{"formula": "monoclinic CrFeN4ScY", "sg": "No. 8", "xc": "r²SCAN", "volume per atom [Å3/atom]": 10.9}
{"formula": "cubic AlCo6Y12", "sg": "No. 204", "xc": "r²SCAN", "volume per atom [Å3/atom]": 24.1}
{"formula": "CaY2Sn2", "sg": "P4/mbm", "xc": "r²SCAN", "volume per atom [Å3/atom]": 29.0}
{"formula": "triclinic Ag8AsCdHgIn7S7Te7", "sg": "No. 1", "case": "ISPIN = 1", "xc": "HSEsol", "volume per atom [Å3/atom]": 28.4}
{"formula": "tetragonal CoCrPt2", "sg": "No. 123", "measured": "volume 13.66 Å³/atom (diffraction)", "xc": "GGA-PBEsol", "remark": "doubtful", "volume per atom [Å3/atom]": 13.2}
{"formula": "rhombohedral Bi3CaMg3", "sg": "No. 161", "xc": "r²SCAN", "volume per atom [Å3/atom]": 28.4}
{"formula": "C7H12N2O6", "sg": "P21", "xc": "r2SCAN+rVV10", "volume per atom [Å3/atom]": 8.7}
{"formula": "monoclinic BeSb2", "sg": "No. 14", "case": "under 5 GPa", "xc": "r²SCAN", "volume per atom [Å3/atom]": 24.5}
{"formula": "LaNiGe", "sg": "P-6m2", "xc": "GGA-PBEsol", "volume per atom [Å3/atom]": 20.5}
{"formula": "trigonal FeGaN2", "sg": "No. 156", "xc": "r²SCAN", "volume per atom [Å3/atom]": 11.4}
{"formula": "tetragonal AlZr2", "sg": "No. 139", "xc": "revTPSS", "volume per atom [Å3/atom]": 20.3}
{"formula": "rhombohedral AlCdPS", "sg": "No. 160", "xc": "r²SCAN", "volume per atom [Å3/atom]": 22.5}